Simulation summary

r2SCAN predicts that MgSr3 (P4/mmm) has a shear modulus of 8.8 GPa, a modulus of elasticity in tension of 22.0 GPa, a Poisson's ratio ν of 0.25, a density of 2.54 g cm⁻³, an inverse volume compressibility of 14.8 GPa and a universal anisotropic index of 0.92.
r²SCAN+rVV10 predicts that CdLuCsTe3 (Cmcm) has a shear modulus of 15.4 GPa, a modulus of elasticity in tension of 37.7 GPa, a Poisson's ratio ν of 0.23, a density of 6.16 g cm⁻³, an inverse volume compressibility of 21.5 GPa and a universal anisotropic index of 0.82. Measurements on CdLuCsTe3 (Cmcm) find a density of 6.106 g/cm³ (orthorhombic, X-ray density).
HSE06 + spin-orbit coupling predicts that GaSb/Al0.875Ga0.125As0.1875Sb0.8125 on GaSb(001) has a band offset CBM(Al0.875Ga0.125As0.1875Sb0.8125) − CBM(GaSb) of 0.346 eV, a band offset VBM(GaSb) − VBM(Al0.875Ga0.125As0.1875Sb0.8125) of 0.475 eV, a computed energy gap of GaSb of 0.589 eV and a computed energy gap of Al0.875Ga0.125As0.1875Sb0.8125 of 1.41 eV.
HSE06 predicts that the Te self-interstitial in Cd4MgTe5 (R3m) has a (2+/1+) thermodynamic transition level above the valence band edge of 0.08 eV, a (2+/1+) thermodynamic transition level below the conduction band edge of 1.70 eV, a (1+/0) thermodynamic transition level above the valence band edge of 0.08 eV and a (1+/0) thermodynamic transition level below the conduction band edge of 1.70 eV.
Boltzmann equation in r²SCAN+rVV10 gives Tl2SrSe2 (R-3m) (temperature: 300) a direction-averaged lattice thermal conductivity κ_L at 300 K from dispersion-corrected r2SCAN of 1.26 W/(m·K), a lattice thermal conductivity along the least conductive direction at 300 K (BTE, r2SCAN) of 0.98 W/(m·K), a ratio of κ_L in the most conductive direction to that in the least conductive at 300 K (Boltzmann transport, r²SCAN) of 1.41, a mean fractional phonon linewidth at T = 300 K from r²SCAN Boltzmann transport calculations of 3.60 % and a ratio of coherence conductivity κ_c to total lattice thermal conductivity κ_L at 300 K (BTE with the r2SCAN functional) of 10.00 %.
r²SCAN with HSE06 band edges gives H in an interstitial position in BeZn2O3 (Imm2) (in the growth environment that most promotes this defect) a formation energy for E_F in the middle of the band gap of 0.44 eV.
r²SCAN+rVV10 with HSE06 band edges predicts that Mo in an interstitial position in 2H-WSe2 (P6_3/mmc) (remark: further charges may be stable) has an E_ZPL (hole capture, initial charge +1) of 0.80 eV and an avg. phonon energy (h⁺ capture at q = +1) of 21 meV.
r2SCAN gives Al3Au2Y3 (P-62m) an ε′(633 nm) of -10 and an absorptive part ε_2 of the complex permittivity for 633 nm light of 16.
r²SCAN+U predicts that the (110) surface of V2Co2BaO8 (I4_1/acd) (terminated by a half layer of Ba2Co2 over 2 O, from the bulk band edges) has a VBM depth below vacuum of 5.47 eV.
PET-OMAD-S (machine-learned potential) gives KAuCl4 (P21/c) (+1.6% uniaxial strain along [010]) an atomic volume of 28.2 Å^3/atom. Measurements on unstrained KAuCl4 (P21/c) find a volume of 27.61 Å³/atom (diffraction).
r²SCAN+rVV10 gives SnGa3Te4 (C2/m) a bulk modulus B_0 of 21 GPa.
r2SCAN gives BiMo2S2 (P21/m) an ε″ (interband, 0.5 eV) of 10, an ε″ (interband, 0.75 eV) of 11, an ε″ (interband, 1 eV) of 12, an ε″ (interband, 1.25 eV) of 7.4, an ε″ (interband, 1.5 eV) of 8.2 and an ε″ (interband, 2 eV) of 11.
r²SCAN+U gives Re2FeMn2F15 (Cc) a shear modulus of 22 GPa and a modulus of elasticity in tension of 49 GPa.
r2SCAN gives GaNiSc (Pnma) a plasma energy ħω_p of 4.13 eV, a r.m.s. Fermi speed of 4.18 ×10⁵ m/s, a bulk resistivity × electron mean free path of 12.7 ×10⁻¹⁶ Ω m², a lowest free-carrier plasma energy of 2.97 eV, a max. plasma freq. of 4.87 eV and a product of bulk resistivity and mean free path (ρ_0λ) along the optimal axis of 9.57 ×10⁻¹⁶ Ω m².
r2SCAN gives RuMoLaP2 (I-4m2) a plasma energy ħω_p of 3.57 eV, a r.m.s. Fermi speed of 3.69 ×10⁵ m/s, a bulk resistivity × electron mean free path of 15.4 ×10⁻¹⁶ Ω m², a lowest free-carrier plasma energy of 3.08 eV, a max. plasma freq. of 4.39 eV and a product of bulk resistivity and mean free path (ρ_0λ) along the optimal axis of 11.3 ×10⁻¹⁶ Ω m².
r2SCAN predicts that Tb3ONSe2 (C2/m) (T = 600 K) has a median phonon mean free path for heat conduction of 13 nm, a median group velocity v_g of the heat carriers of 2.1 km/s and a median relaxation time τ of the heat carriers of 6.3 ps.